Crystal  Space group  Functional  Result  expt.
Eu5Pt4  Pnma  r2SCAN meta-GGA  formation energy relative to the convex hull 0.0 meV atom⁻¹; cohesion energy 4.74 eV atom⁻¹; Fermi-level density of states 1.00 per eV per atom; γ_band 21.15 mJ/(mol K²); D_calc 11.23 g/cm³; ΔHf (incl. SOC) -0.972 eV atom⁻¹  -
B3 Sc1 W1  Cmcm  r2SCAN meta-GGA  formation energy relative to the convex hull 39 meV atom⁻¹; cohesion energy 6.84 eV atom⁻¹; Fermi-level density of states 0.16 per eV per atom; γ_band 1.90 mJ/(mol K²); D_calc 8.74 g/cm³; ΔHf (incl. SOC) -0.722 eV atom⁻¹  -
Hf1 Ir1 Ru1 Zn1  F-43m  r2SCAN meta-GGA  formation energy relative to the convex hull 32 meV atom⁻¹; cohesion energy 5.93 eV atom⁻¹; Fermi-level density of states 0.67 per eV per atom; γ_band 6.36 mJ/(mol K²); D_calc 14.6 g/cm³; ΔHf (incl. SOC) -0.612 eV atom⁻¹  -
La2Zn5Si  Cmcm  r2SCAN meta-GGA  formation energy relative to the convex hull 3 meV atom⁻¹; cohesion energy 2.99 eV atom⁻¹; Fermi-level density of states 0.48 per eV per atom; γ_band 9.04 mJ/(mol K²); D_calc 6.50 g/cm³  -
Mg3 Rh4 Ta1  R-3m  r2SCAN meta-GGA  formation energy relative to the convex hull 0.0 meV atom⁻¹; cohesion energy 5.01 eV atom⁻¹; Fermi-level density of states 0.26 per eV per atom; γ_band 4.88 mJ/(mol K²); D_calc 9.22 g/cm³; ΔHf (incl. SOC) -0.658 eV atom⁻¹  -
germanium(II) telluride (GeTe)  P3m1  r²SCAN+rVV10  formation energy relative to the convex hull 95 meV atom⁻¹; cohesion energy 3.26 eV atom⁻¹; Fermi-level density of states 0.10 per eV per atom; γ_band 0.48 mJ/(mol K²); D_calc 5.38 g/cm³; ΔHf (incl. SOC) 0.032 eV atom⁻¹  GeTe (R3m): cohesive energy 589 kJ/mol (heats of formation), Sommerfeld coefficient 1.32 mJ/(mol K²) (low-temperature calorimetry), density 6.2 g/cm³ (approximate), formation enthalpy -7.8 kcal/mol (298 K)
Cu2 Fe1 Ni4  C2/m  r2SCAN meta-GGA  formation energy relative to the convex hull 82 meV atom⁻¹; cohesion energy 4.43 eV atom⁻¹; Fermi-level density of states 0.86 per eV per atom; γ_band 14.21 mJ/(mol K²); D_calc 9.05 g/cm³  -
L12 YPt3  Pm-3m  r2SCAN meta-GGA  formation energy relative to the convex hull 0.0 meV atom⁻¹; cohesion energy 6.35 eV atom⁻¹; Fermi-level density of states 0.72 per eV per atom; γ_band 6.76 mJ/(mol K²); D_calc 16.28 g/cm³; ΔHf (incl. SOC) -1.010 eV atom⁻¹  formation enthalpy -347.6 kJ/mol, or -0.9007 eV/atom (direct synthesis calorimetry)
Pt4 Rh3 Ru1  C2/m  r2SCAN meta-GGA  formation energy relative to the convex hull 54 meV atom⁻¹; cohesion energy 5.65 eV atom⁻¹; Fermi-level density of states 1.46 per eV per atom; γ_band 27.60 mJ/(mol K²); D_calc 17.06 g/cm³; ΔHf (incl. SOC) 0.012 eV atom⁻¹  -
Au1 Ga2 Nb1  P4/mmm  r2SCAN meta-GGA  formation energy relative to the convex hull 20 meV atom⁻¹; cohesion energy 4.18 eV atom⁻¹; Fermi-level density of states 0.27 per eV per atom; γ_band 2.52 mJ/(mol K²); D_calc 10.98 g/cm³; ΔHf (incl. SOC) -0.312 eV atom⁻¹  -
Al3 C6 Hf4  P63/mmc  r2SCAN meta-GGA  formation energy relative to the convex hull 0.0 meV atom⁻¹; cohesion energy 7.07 eV atom⁻¹; Fermi-level density of states 0.06 per eV per atom; γ_band 1.9 mJ/(mol K²); D_calc 9.25 g/cm³; ΔHf (incl. SOC) -0.771 eV atom⁻¹  -
In1 Pt1 S1  Pmn21  r2SCAN meta-GGA  formation energy relative to the convex hull 70 meV atom⁻¹; cohesion energy 4.26 eV atom⁻¹; Fermi-level density of states 0.26 per eV per atom; γ_band 1.83 mJ/(mol K²); D_calc 9.44 g/cm³; ΔHf (incl. SOC) -0.566 eV atom⁻¹  -
RbV4Cl11  Pmma  r²SCAN+U+rVV10  formation energy relative to the convex hull 0.0 meV atom⁻¹; Fermi-level density of states 0.17 per eV per atom; γ_band 6.4 mJ/(mol K²); D_calc 3.01 g/cm³  -
ordered Cu7In0.5Ga0.5  P4/mmm  r2SCAN meta-GGA  formation energy relative to the convex hull 29 meV atom⁻¹; cohesion energy 3.74 eV atom⁻¹; Fermi-level density of states 0.30 per eV per atom; γ_band 5.60 mJ/(mol K²); D_calc 9.12 g/cm³  -
Ag2 Bi1 Sb1 Se4  I-4m2  r2SCAN meta-GGA  formation energy relative to the convex hull 49 meV atom⁻¹; cohesion energy 2.82 eV atom⁻¹; Fermi-level density of states 0.08 per eV per atom; γ_band 1.52 mJ/(mol K²); D_calc 7.32 g/cm³; ΔHf (incl. SOC) -0.201 eV atom⁻¹  -
As1 Ba1 Eu1 I1  R3m  r²SCAN+rVV10  formation energy relative to the convex hull 17 meV atom⁻¹; cohesion energy 3.98 eV atom⁻¹; Fermi-level density of states 0.29 per eV per atom; γ_band 2.76 mJ/(mol K²); D_calc 5.56 g/cm³; ΔHf (incl. SOC) -1.693 eV atom⁻¹  -
Sc2MoC3  Pbam  r2SCAN meta-GGA  formation energy relative to the convex hull 60 meV atom⁻¹; cohesion energy 6.57 eV atom⁻¹; Fermi-level density of states 0.35 per eV per atom; γ_band 4.98 mJ/(mol K²); D_calc 5.13 g/cm³  -
Ge2 Ni2 Zr1  I4/mmm  r2SCAN meta-GGA  formation energy relative to the convex hull 49 meV atom⁻¹; cohesion energy 5.13 eV atom⁻¹; Fermi-level density of states 0.53 per eV per atom; γ_band 6.25 mJ/(mol K²); D_calc 8.02 g/cm³  -
La3Ir3Si2  Pnma  r2SCAN meta-GGA  formation energy relative to the convex hull 16 meV atom⁻¹; cohesion energy 6.32 eV atom⁻¹; Fermi-level density of states 0.64 per eV per atom; γ_band 12.00 mJ/(mol K²); D_calc 10.05 g/cm³; ΔHf (incl. SOC) -0.996 eV atom⁻¹  -
Mn4 Ni15 V1  P4/mmm  r2SCAN meta-GGA  formation energy relative to the convex hull 4 meV atom⁻¹; cohesion energy 4.57 eV atom⁻¹; Fermi-level density of states 0.48 per eV per atom; γ_band 22.6 mJ/(mol K²); D_calc 8.60 g/cm³  -
As3 La10 Sn3  P-62m  r2SCAN meta-GGA  formation energy relative to the convex hull 78 meV atom⁻¹; cohesion energy 4.63 eV atom⁻¹; Fermi-level density of states 0.77 per eV per atom; γ_band 29.0 mJ/(mol K²); D_calc 6.45 g/cm³; ΔHf (incl. SOC) -1.030 eV atom⁻¹  -
B4 Fe5 La2  Fmmm  r2SCAN meta-GGA  formation energy relative to the convex hull 104 meV atom⁻¹; cohesion energy 5.27 eV atom⁻¹; Fermi-level density of states 0.30 per eV per atom; γ_band 7.8 mJ/(mol K²); D_calc 7.05 g/cm³  -
Ru5 Zn1 Zr6  Immm  r2SCAN meta-GGA  formation energy relative to the convex hull 36 meV atom⁻¹; cohesion energy 6.21 eV atom⁻¹; Fermi-level density of states 0.34 per eV per atom; γ_band 9.7 mJ/(mol K²); D_calc 8.83 g/cm³  -
BaPdZn2  R-3m  r2SCAN meta-GGA  formation energy relative to the convex hull 10 meV atom⁻¹; cohesion energy 2.73 eV atom⁻¹; Fermi-level density of states 0.53 per eV per atom; γ_band 5.04 mJ/(mol K²); D_calc 6.44 g/cm³  -
Hg1 Pb1 Sr1  P63mc  r2SCAN meta-GGA  formation energy relative to the convex hull 0.0 meV atom⁻¹; cohesion energy 2.28 eV atom⁻¹; Fermi-level density of states 0.12 per eV per atom; γ_band 0.87 mJ/(mol K²); D_calc 8.99 g/cm³; ΔHf (incl. SOC) -0.637 eV atom⁻¹  -
U3Co2Si7  Cmmm  r2SCAN meta-GGA  formation energy relative to the convex hull 0.0 meV atom⁻¹; cohesion energy 5.38 eV atom⁻¹; Fermi-level density of states 0.52 per eV per atom; γ_band 14.5 mJ/(mol K²); D_calc 8.69 g/cm³; ΔHf (incl. SOC) -0.524 eV atom⁻¹  -
Au1 La1 Rh1 Sn2  P4/nmm  r2SCAN meta-GGA  formation energy relative to the convex hull 0.0 meV atom⁻¹; cohesion energy 4.64 eV atom⁻¹; Fermi-level density of states 0.48 per eV per atom; γ_band 5.65 mJ/(mol K²); D_calc 9.75 g/cm³; ΔHf (incl. SOC) -0.780 eV atom⁻¹  -
B6 Cr2 Sc1  P6/mmm  r2SCAN meta-GGA  formation energy relative to the convex hull 52 meV atom⁻¹; cohesion energy 5.91 eV atom⁻¹; Fermi-level density of states 0.20 per eV per atom; γ_band 4.23 mJ/(mol K²); D_calc 4.68 g/cm³  -
Co2 Ga1 Y1  R-3m  r2SCAN meta-GGA  formation energy relative to the convex hull 147 meV atom⁻¹; cohesion energy 4.34 eV atom⁻¹; Fermi-level density of states 0.50 per eV per atom; γ_band 4.72 mJ/(mol K²); D_calc 6.37 g/cm³  -
V2NiRh  I4/mmm  r2SCAN meta-GGA  formation energy relative to the convex hull 38 meV atom⁻¹; cohesion energy 5.17 eV atom⁻¹; Fermi-level density of states 0.91 per eV per atom; γ_band 8.56 mJ/(mol K²); D_calc 8.75 g/cm³  -
Ge3 Pd2 Ru1 Sc3  Amm2  r2SCAN meta-GGA  formation energy relative to the convex hull 9 meV atom⁻¹; cohesion energy 5.17 eV atom⁻¹; Fermi-level density of states 0.45 per eV per atom; γ_band 9.54 mJ/(mol K²); D_calc 7.31 g/cm³  -
Ge2 La3 Sc1  Immm  r2SCAN meta-GGA  formation energy relative to the convex hull 79 meV atom⁻¹; cohesion energy 4.65 eV atom⁻¹; Fermi-level density of states 0.73 per eV per atom; γ_band 10.32 mJ/(mol K²); D_calc 5.91 g/cm³  -